NNi₂Zr₄ (#227) | r²SCAN | cell volume per atom 16.1 Å^3/atom
NiZn₆Zr₂ (#164) | r²SCAN | cell volume per atom 15.4 Å^3/atom
V2Au (C2/m) | HSE | cell volume per atom 14.5 Å^3/atom
MnNiPd₆S₈ (#10), +1% [100] uniaxial strain | r²SCAN | cell volume per atom 17.3 Å^3/atom
CP₂Sc₆ (#14) | r²SCAN | cell volume per atom 18.7 Å^3/atom
CaOsPtSi₂ (#119) | SevenNet-l3i5 (machine-learned potential) | cell volume per atom 17.3 Å^3/atom
Ga₄SSe₃ (#186), -1.2% [11̄00] uniaxial strain | MACE-MPA-0+D3(BJ) (machine-learned potential) | cell volume per atom 23.9 Å^3/atom
AgAl₅Co₄ (#123) | PET-OMat-S (machine-learned potential) | cell volume per atom 12.6 Å^3/atom
PtTe (#166) | r²SCAN+rVV10 | cell volume per atom 24.3 Å^3/atom [lab value: volume 22.65 Å³/atom (diffraction)]
As₂CsIrRu (#119) | r²SCAN | cell volume per atom 24.4 Å^3/atom
BC₄N₄Tl (#88) | r²SCAN | cell volume per atom 17.8 Å^3/atom
ReTa₅ (#123) | r²SCAN | cell volume per atom 17.4 Å^3/atom
C₁₀H₁₉N₂O₄P (#4) | r²SCAN+rVV10 | cell volume per atom 8.8 Å^3/atom
C₂Sr-I, -4.5% equibiaxial strain in (001) | GGA-PBEsol | cell volume per atom 16.9 Å^3/atom [lab value: unstrained C2Sr (I4/mmm): volume 19.09 Å³/atom (diffraction)]
GeIr (#194) | r²SCAN | cell volume per atom 16.2 Å^3/atom [lab value: GeIr (Pnma): volume 15.37 Å³/atom (diffraction)]
Cs₄S₃Te₃ (#1) | r²SCAN+rVV10 | cell volume per atom 38.0 Å^3/atom